Computed values

Compound & Symmetry & Case & experiment & Method & Remark & Result \\
\hline
Ba$_{4}$AlSn$_{3}$ & Pmm2 & - & - & r²SCAN & - & product of resistivity and electron mean free path along the least favourable axis 702 ×10⁻¹⁶ Ω m²; transport spin polarisation 5 % \\
RbTlTe & Pnma & - & - & r2SCAN+rVV10 & - & Rb 4p electron count per atom (filled states) 6.0; Rb 4p-band center vs. VBM (occupied states) -12.06 eV; Tl 6s electron count per atom (filled states) 1.9; Tl 6s-band center vs. VBM (occupied states) -5.43 eV; Tl 6p electron count per atom (filled states) 1.3; Te 5s electron count per atom (filled states) 1.8 \\
amorphous Hf2Lu2O7 on 4H-SiC & - & - & - & dielectric-dependent PBE0 & a learned potential made the glass & calculated insulator bandgap E$_{g}$ 6.029 eV \\
Mg2Cd2Te3Se & C2 & F on Te's site, site 2a at 0 0.26 0, in the growth that favours it most & - & r2SCAN+rVV10 with HSE06 band edges & - & formation energy in the +1 charge state with the Fermi level at the valence band maximum 0.20 eV; formation energy in the -1 charge state with the Fermi level at the valence band maximum 3.33 eV \\
Mn$_{2}$B$_{3}$ & Cmcm & - & - & r2SCAN+DMFT at 600 K with a fixed double counting, paramagnetic & - & DMFT spectral gap in the paramagnetic state 0.0 eV; maximum instantaneous local moment along a single axis (DMFT) 2.30 μB; DMFT local moment m$_{loc}$ on long timescales 1.39 μB \\
ordered Ta$_{1.5}$Nb$_{0.5}$Se & P4mm & - & - & r2SCAN+rVV10 & - & real part of the dielectric constant at a wavelength of 633 nm -1.9; Im(ε) at 633 nm 16 \\
BaAg$_{2}$SnS$_{4}$ & I222 & - & - & r²SCAN & - & first-neighbor distance r(Sn–S) 2.41 angstrom; first-neighbor distance r(Ag–S) 2.47 angstrom; first-neighbor distance r(Ba–S) 3.33 angstrom \\
Sc5MgRh6 & Immm & - & - & r²SCAN & - & calculated VBM–CBM gap 0.00 eV \\
27R-SiC & R3m & -0.8% biaxial strain in the (0001) plane & unstrained SiC (6-layer polytype, P63mc): size of the birefringence = 0.043 (at 589 nm, Thibault's sodium-light value); unstrained SiC (phase not stated): electronic permittivity = 6.6, refractive index = 2.654 & r²SCAN & - & lowest zone-centre optic mode frequency (negative when imaginary) 103.3 cm^-1; mean clamped-ion dielectric constant 6.585; directionally averaged long-wavelength refractive index 2.566; n$_{e}$ − n$_{o}$ 0.059 \\
BaEuAl$_{4}$O$_{8}$ & P-31m & - & - & r²SCAN & - & saturation magnetization 0.43 T \\
Ni$_{2}$Ag$_{2}$In$_{5}$Bi(11-20) surface & P3m1 & 9.0 Å film & - & optPBE-vdW & - & workfunction 4.21 eV \\
AgBi$_{2}$IrO$_{8}$ & Cmmm & - & - & r²SCAN & - & first-neighbor distance r(Ir–O) 1.92 angstrom; first-neighbor distance r(Ag–O) 2.03 angstrom; first-neighbor distance r(Bi–O) 2.19 angstrom \\
NaI3O8 & P-4 & interstitial O, in equilibrium with the phases into which the crystal would decompose & - & r2SCAN with HSE06 band edges & - & formation energy in the -1 charge state with the Fermi level at the valence band maximum 3.94 eV; formation energy in the -2 charge state with the Fermi level at the valence band maximum 5.85 eV \\
ordered Sn$_{0.25}$Ge$_{0.5}$Si$_{0.25}$(001) surface & I-42d & top layer half a layer of Ge, then SnSi, from the bulk band edges & - & r²SCAN & - & valence band maximum below the vacuum level 4.58 eV \\
Na$_{2}$AgF$_{3}$ & P-3m1 & - & - & WC & - & elastic constant C$_{33}$ 95.99 GPa; elastic constant C$_{44}$ 4.20 GPa; isotropic Poisson ratio (VRH) 0.411 \\
K$_{3}$NpCl$_{7}$ & Cm & - & - & r2SCAN+U & - & first-neighbor distance r(Np–Cl) 2.66 angstrom; first-neighbor distance r(K–Cl) 3.06 angstrom \\
ordered Sr$_{0.5}$Ca$_{0.5}$B$_{6}$O$_{4}$N$_{4}$ & Pc & - & - & HSE06 & - & calculated VBM–CBM gap 5.88 eV \\
CaTiTaIr$_{2}$ & I-4m2 & - & - & r²SCAN & - & single-crystal elastic constant C11 205 GPa; single-crystal elastic constant C12 133 GPa; single-crystal elastic constant C13 120 GPa; single-crystal elastic constant C33 219 GPa; single-crystal elastic constant C44 42.8 GPa; single-crystal elastic constant C66 73.9 GPa \\
Y$_{6}$Pt$_{2}$Sn & Immm & - & - & r²SCAN & - & width of the photon-energy range with hyperbolic dispersion 0.00 eV; mean interband ε″ (800–2500 nm) 38 \\
Zr$_{4}$SnN$_{3}$ & P6$_{3}$/mmc & - & - & HSE06 & - & calculated E$_{gap}$ with SO coupling 0.00 eV \\
BaAg$_{2}$Al$_{5}$ & Immm & - & - & r²SCAN & - & average atomic basin volume of barium from Bader analysis 25.9 Å3; average atomic basin volume of silver from Bader analysis 29.4 Å3; average atomic basin volume of aluminum from Bader analysis 16.2 Å3 \\
Mn$_{2}$CoSn & F-43m & +2.4% uniaxial strain along [111] & - & MACE-MPA-0 (machine-learned potential) & - & lowest zone-centre optic mode frequency (negative when imaginary) 135.3 cm^-1 \\
La$_{3}$Pt$_{4}$Zn$_{4}$ & Immm & - & - & r²SCAN & - & volume 20.4 A^3/atom \\
PdIr$_{2}$F$_{9}$ & P321 & - & - & HSE06 & - & calculated VBM–CBM gap 0.49 eV \\
Sc3CuZn2 & P4/mmm & - & - & r²SCAN & - & ε″ (interband, 0.5 eV) 41; ε″ (interband, 0.75 eV) 13; ε″ (interband, 1 eV) 7.2; ε″ (interband, 1.25 eV) 12; ε″ (interband, 1.5 eV) 14; ε″ (interband, 2 eV) 13 \\
Ni$_{6}$Pt$_{2}$Ge & C2/m & - & - & r²SCAN & - & abs(m$_{spin}$) on Pt (SOC) 0.24 μB; total spin moment (SOC included) 3.75 μB per formula unit \\
Y$_{3}$GaS$_{6}$ & Cmc2$_{1}$ & Y monovacancy (V$_{Y}$), site 8b at 0.18 0.4 0.09, in the growth that favours it most & - & r2SCAN with HSE06 band edges & further charges may be stable & defect formation energy at mid-gap 1.59 eV \\
Li$_{4}$Co$_{3}$Mn(PO$_{4}$)$_{4}$ & Pm & - & - & r2SCAN+U & - & ΔE$_{f}$ -2.34 eV per atom \\
Ba$_{6}$In$_{2}$OF & Fm-3m & - & - & r2SCAN+rVV10 & - & electronic DOS at the Fermi energy 0.89 per eV per atom \\
NiPt$_{8}$ & I4/mmm & - & - & r²SCAN & - & m(Ni) 1.27 μB \\
Sc$_{16}$RuGa$_{6}$Al$_{9}$ & Fm-3m & - & - & r²SCAN & - & volume 18.8 A^3/atom \\
CsTlSnS$_{3}$ & P-1 & - & - & HSE06 & - & calculated direct band gap 2.99 eV; calculated E$_{gap}$ with SO coupling 2.67 eV; calculated E$_{g}$^dir (with SOC) 2.90 eV \\